Simulation summary

With rev-vdW-DF2, we obtain for WTiSSe2Te (P3m1) a calculated band gap of 0.0 eV.
With r2SCAN+rVV10, we obtain for rhombohedral titanium disulfide (No. 166) an energy above hull of 10 meV/atom, a cohesive energy of 5.19 eV/atom and a density of 3.11 g/cm³. In the lab, TiS2 (C6, P-3m1) shows a density of 3.27 g/cm³. In the lab, TiS2 (P-3m1) shows a cohesive energy of 4.94 eV per atom (heats of formation).
Calculations on tetragonal Co8Ir (No. 139) with r²SCAN yield a density of 10.77 g/cm³, a cohesive energy of 4.98 eV/atom and a states at Fermi level of 0.71 per eV per atom.
With r2SCAN with HSE06 band edges, we obtain for N on O's site in ZnInGaO4 (R3m) (site 3a at 0 0 0.1) a zero phonon line (hole capture at charge -1) of 2.38 eV, a relaxation energy (hole capture at charge -1) of 0.81 eV, a mean phonon energy (hole capture at charge -1) of 52 meV, a lower bound on the Huang Rhys factor (hole capture at charge -1) of 15.7, a classical barrier to nonradiative capture (hole capture at charge -1) of 0.77 eV and an emission peak if radiative (hole capture at charge -1) of 1.57 eV.
With r2SCAN+rVV10, we obtain for Sr2Pd3Sb3 (Immm) a states at Fermi level with spin-orbit coupling of 0.28 per eV per atom.
Calculations on the point defect Pt_Rh in hexagonal Hf3In3Rh2 (No. 189) (1 in 6) with GAM (remark: doubtful) yield a density of states within about 0.4 eV of the Fermi level of 0.596 states/eV per atom.
Calculations on trigonal CuNiSb2 (No. 164) with r²SCAN yield a lattice constant a of 4.063 Å, a lattice constant c of 5.109 Å, a density of 8.315 g/cm³, a mean distance to the nearest neighbour of 2.584 Å and a shortest distance between two atoms of 2.554 Å. Measurements on it find a = 4.051, c = 5.138 Å (diffraction).
Calculations on ZnS2O6F2 (P-3) with r2SCAN+rVV10 yield a rms displacement along one axis at 298 K (Zn) of 0.121 Å, a rms displacement along one axis at 298 K (S) of 0.113 Å, a rms displacement along one axis at 298 K (O) of 0.136 Å and a rms displacement along one axis at 298 K (F) of 0.154 Å.
With r2SCAN+rVV10, we obtain for a random alloy of Ge0.875Mg0.125Se (Immm) (remark: The cell didn't keep the structure that is given, since the atoms of one kind of site moved 0.17 Å together, so its values are those of a distorted form; The semilocal gap was 0.09 eV narrower at other k-points than at the end members' valleys, so the gap is too wide by about that) a mixing energy of 42.3 meV/atom, an interaction parameter of 0.774 eV per shared site, a density of 5.36 g/cm³ and a volume above Vegard's law of -2.8 %.
Calculations on tetragonal Cs2F5OV (No. 107) with PBEsol (remark: without LO-TO splitting) yield a highest zone-center phonon of 947 cm-1.
Calculations on hexagonal AsCNbTa (No. 187) with r²SCAN yield a calculated band gap with spin-orbit coupling of 0.00 eV.
Calculations on A15 SnV3 (-0.5% biaxial strain in the (111) plane) with HSE12s yield a volume of 15 Å³/atom. Experiment gives unstrained SnV3 (Pm-3n) a volume of 15.39 Å³/atom (diffraction).
Calculations on tetragonal AlPd5Zn4 (No. 123) with HSE12s yield a density of states within about 0.2 eV of the Fermi level of 0.312 states/eV per atom.
Calculations on the point defect Fe_C in 4H-silicon carbide (No. 186) (site 2a at 0 0 0.19) with DD-RSH-CAM yield an emission width at 300 K (electron capture at charge +2) of 0.41 eV.
With r²SCAN, we obtain for ScMnRuAl (F-43m) an elastic constant (C11) of 217 GPa, an elastic constant (C12) of 93.1 GPa and an elastic constant (C44) of 101 GPa.
Calculations on electrons in the conduction band of tetragonal F13Sb4Tl (No. 82) with HSE06 + SOC yield a highest power factor over relaxation time (300 K) of 6.6 ×10¹⁰ W/(m K² s), a highest power factor over relaxation time (600 K) of 15 ×10¹⁰ W/(m K² s) and a highest power factor over relaxation time (900 K) of 19 ×10¹⁰ W/(m K² s).
With G0W0 from HSE06 with spin-orbit coupling, we obtain for rhombohedral GeLi (No. 166) an inversion energy by G0W0 (negative if inverted) of -0.97 eV, a margin of the class by G0W0 of 0.97 eV and a lasting inversion energy by G0W0 of -0.97 eV.
With r2SCAN+SOC, we obtain for the point defect Sb_Si in tetragonal AuIr2Si2 (No. 139) (1 in 18) a density of states within about 0.4 eV of the Fermi level of 0.193 states/eV per atom.
Calculations on tetragonal Co2CuNi3 (No. 123) with r²SCAN yield a volume of 11 Å³/atom.
With LDA, we obtain for Na substituting for Bi (6-fold site) in laitakarite (Bi4Se3) (R-3m) (1 in 16) (remark: doubtful: it includes the strain energy of another functional's geometry) a substitution energy of -1.1 eV.
Calculations on rhombohedral CGeSi8 (No. 160) with r²SCAN yield a volume of 18 Å³/atom.
With HSE06, we obtain for the point defect Au_Cu in alpha-CuI2O6 (1 in 4) a calculated gap between filled and empty levels of 2.085 eV, a net spin moment of the cell of 2 μB and a largest spin moment on one atom of 0.768 μB.
With r²SCAN, we obtain for TaPdPtCu (I-4m2) a bulk modulus of 239 GPa.
With r2SCAN+rVV10, we obtain for Sn4GeSe6 (Cc) an electron effective mass of 1.10 m_e.